Calculated properties

CoPd2Sn6 [P21/c] was studied in DFT (r2SCAN), where its closest Co–Sn contact distance equals 2.54 Å and its closest Pd–Sn contact distance equals 2.68 Å.
Within DFT (r2SCAN), Ta6CrFe5 [Cmmm] is found to have a DOS at the Fermi level of 0.59 per eV per atom.
The In_Zn–S_O complex in wurtzite zinc oxide was studied in hybrid DFT (HSE06) (remark: the host may rearrange around S_O(+2)), where its binding energy (positive = bound) for Fermi energy at the valence band edge equals -0.27 eV.
Al2Hf5N3 [R-3m] (partner: MgO(001), face: (0 0 1)) was studied in r2SCAN+rVV10, where its work of adhesion to the MgO(001) surface from r2SCAN with the rVV10 van der Waals correction equals 0.79 J/m2 and its ratio of work of adhesion to work of cohesion for the interface with MgO(001) (DFT, r2SCAN+rVV10) equals 0.16.
lithium orthoniobate [I4/mmm] was studied in optB88-vdW, where its atomic volume equals 9 A^3/atom. Experimentally, Li3NbO4 (C2/m) has a volume of 9.48 Å³/atom (300 K, diffraction).
Within DFT (r2SCAN), RhPtGa4 [P4/mmm] is found to have a number of 4p electrons per gallium atom in filled states of 1.9 and a mean energy of the filled gallium 4p states measured from the Fermi level of -3.89 eV.
A (010)-oriented surface of HgUO4 [Cmmm] was studied in DFT (r2SCAN), where its valence band maximum below the vacuum level equals 7.5 eV.
a film of InSb(110) on NdSF(001) was studied in r2SCAN+rVV10, where its work of separation equals 0.31 J/m2, its closest atomic contact across the interface equals 3.43 Å and its interface dipole (ID) equals -0.43 eV.
Within DFT (r2SCAN), Ca3Lu4O9 [R3] is found to have a high-frequency edge of the phonon DOS of 672 cm-1, a maximum ωLO(Γ) of 672 cm-1, a mean phonon frequency of 293 cm-1, a θD (from mean phonon frequency) of 562 K, a max. phononic bandgap width of 32 cm-1 and an energy of zero-point lattice vibrations of 54.5 meV atom⁻¹.
V5Ru6Ir [Immm] was studied in DFT (r2SCAN), where its bulk modulus equals 281 GPa.
Within r2SCAN + SOC, orthorhombic bismuth titanate [Aea2] is found to have a spin splitting of the valence band of 0.00 meV, a SOC-induced conduction-band spin splitting of 0.00 meV and a conduction-band spin-splitting constant α of 0.10 eV Å.
TaPd6Sb [P4/mmm] was studied in optB88-vdW, where its heat of formation equals -0.4 eV/atom.
TaNiIrGa [I-4m2] was studied in DFT (r2SCAN), where its ε″ (interband, 3 eV) equals 18 and its ε″ (interband, 5 eV) equals 13.
InRhO2(OH)2 [Pm] was studied in hybrid DFT (HSE06), where its computed smallest direct gap equals 3.48 eV and its computed band gap with SOC equals 3.19 eV.
Within r2SCAN+rVV10, CsAgNpS3 [Cmcm] is found to have a high-frequency edge of the phonon DOS of 300 cm-1, a mean phonon frequency of 157 cm-1, a θD (from mean phonon frequency) of 300 K, a max. phononic bandgap width of 64 cm-1, an energy of zero-point lattice vibrations of 29.1 meV atom⁻¹ and a specific heat cv at 298 K of 0.245 J g⁻¹ K⁻¹.
SrCa3SiGeO8 [C2] was studied in vdW-DF-cx (remark: doubtful: it includes the strain energy of another functional's geometry), where its heat of formation equals -3.0 eV/atom.